Calculated properties

Crystal & Space group & Method & Volume [Å³ per atom] & expt. \\
\hline
rhombohedral LiIrTe2 & R-3m, #166 & PBEsol & 22.6 & - \\
monoclinic RbCeP2S6 & P2_1/c, #14 & r2SCAN+rVV10 & 24.7 & - \\
rhombohedral CsTlBr2 & R-3m, #166 & r2SCAN+rVV10 & 41.1 & - \\
hexagonal MgGa2 & P6/mmm, #191 & r2SCAN-L & 18.1 & MgGa2 (P63/mmc): volume 19.01 Å³/atom (diffraction) \\